DFT results

| compound | space group | system | method | remark | result | expt. |
|---|---|---|---|---|---|---|
| wolframite-type MgWO4 | - | O 1s level, reference: IrO2, in space group 136 | r2SCAN | - | binding energy below the valence band edge 528.10 eV; core-level shift -1.90 eV; initial-state component of the XPS chemical shift -3.47 eV; screening contribution to the core-level shift 1.57 eV | - |
| CaNiP4O12 | C2/c | - | r2SCAN+U | without LO-TO splitting | ω_max(Γ) 1332 cm^-1 | - |
| AgAuF4 (110)/SrN2O6 (110) | - | - | r2SCAN+rVV10 | - | work per unit area to separate the interface into two free surfaces 0.407 J/m2; smallest cross-interface atomic separation 2.28 Å; interface dipole -0.423 eV | - |
| Sr2AcCoO5 | I4/mcm | - | r2SCAN+U | - | E above hull 35 meV atom⁻¹; density ρ 6.81 g cm⁻³; formation energy with SOC -2.736 eV per atom | - |
| HfZrFe2 | Fm-3m | - | r2SCAN | - | reflectance at a wavelength of 450 nm 50 %; reflectance at a wavelength of 550 nm 51 %; reflectance at a wavelength of 633 nm 53 %; reflectance at a wavelength of 650 nm 54 % | - |
| M-type GdTaO4 | C2/c | Sn_Ta center, substituted fraction x = 1/4 | PBEsol | - | a 7.052 Å; lattice constant b 10.99 Å; c-axis lattice parameter 5.102 Å; mean dopant–neighbour distance over the 4 closest atoms 2.006 Å; atomic volume change ΔΩ/Ω_0 0.684 % | - |
| Ba2PaIrS6 | Fm-3m | - | r2SCAN | - | E above hull 52 meV atom⁻¹; cohesive energy (E_coh) 5.28 eV per atom; density ρ 6.13 g cm⁻³; formation energy with SOC -1.764 eV per atom | - |
| CdP2 (100)/Cu3VS4 (100) | - | - | r2SCAN+rVV10 | - | smallest cross-interface atomic separation 2.17 Å | - |
| CuSO4·5H2O | P-1 | using the r2SCAN-rVV10 relaxed structure | HSE06 | - | calculated bandgap 4.57 eV | - |
| MgB | R-3m | - | r2SCAN+rVV10 | - | modulus of rigidity (G) 66 GPa; elastic modulus (E) 162 GPa | - |
| Mo0.95Ru0.05S2 | R3m | random alloy | HSE06 | - | calculated bandgap 1.03 eV | - |
| GaAlP2 | P-4m2 | -0.5% (001) biaxial strain | PBEsol | - | atomic volume 20.2 Å^3/atom | - |
| Cd4ZnTe5 | R3m | - | HSE06 | - | calculated bandgap 1.57 eV | Cd4ZnTe5 (alloy, F-43m): band gap = 1.57 eV (300 K, optical transmission cut-on) |
| FrRb2As | Cmcm | - | r2SCAN+rVV10 | - | L* value 57; redness (a*) 6; yellowness (b*) 0.00; C* value in CIELAB color space 6 | - |
| Ba4SrCl10 | I4/m | - | r2SCAN+rVV10 | - | electron effective mass for density of states calculations 1.2 mₑ; N_C (300 K) 3.4e+19 cm^-3; energy offset of the second conduction band from the first 0.23 eV; hole effective mass 1.4 mₑ; hole density-of-states effective mass 4.7 mₑ; hole effective density of states (Nv) at 300 K 2.5e+20 cm^-3 | - |
| K4BaF6 | R-3c | - | r2SCAN | - | electron mass m* in the basal (ab) plane 0.57 mₑ; conduction-band effective mass along c 0.62 mₑ | - |
| EuAgSeF | P4/nmm | uniaxially strained by +2% along [110] | PET-OMat-S (machine-learned potential) | - | lowest optical phonon frequency at Γ (imaginary shown as negative) 35.83 cm^-1 | - |
| Y3Ru2Sn | P4/mmm | - | PBEsol | - | atomic volume 21.1 Å^3/atom | - |
| TlBa2Cu2AmO7 | Pmm2 | - | r2SCAN+U | - | free-carrier plasma frequency 0.32 eV; root-mean-square Fermi velocity 0.90 ×10⁵ m/s; resistivity–mean free path product (ρλ) 539 ×10⁻¹⁶ Ω m²; minimum plasma frequency 0.01 eV; largest intraband plasma frequency 0.39 eV; resistivity scaling figure of merit ρλ for the best axis 357 ×10⁻¹⁶ Ω m² | - |
| C14H12F12I2N2 | P-1 | - | r2SCAN+rVV10 | - | C45 7.3 GPa; C46 5.0 GPa; C56 4.7 GPa | - |
| K3Y2ScS6 | C2/m | - | r2SCAN with the gap of HSE06, with independent particles | - | optical constant k of the film at 193 nm 1.07; film n at 193 nm 2.27 | - |
| MoSi2-type OsAl2 | - | p-type carriers | HSE06+SOC | - | peak relaxation-time-normalized power factor at 300 K with S at least 100 μV K⁻¹ in absolute value 9.4 ×10¹⁰ W/(m K² s); peak relaxation-time-normalized power factor at 600 K with S at least 100 μV K⁻¹ in absolute value 36 ×10¹⁰ W/(m K² s) | - |
| InGaZnO4 | P2/m | N on O's site next to a vacancy of Ga, an ordered alloy | r2SCAN | the host may rearrange around N_O–v_Ga(+1); the host may rearrange around N_O–v_Ga(0) | donor level (+/0) above E_v 1.27 eV | - |
| Ru3Al4 | R-3m | - | r2SCAN | - | density ρ 6.623 g cm⁻³; ⟨d_NN⟩ 2.514 Å; a 4.200 Å; c-axis lattice parameter 20.24 Å; average distance from the Ru site to its first coordination shell 2.699 Å | - |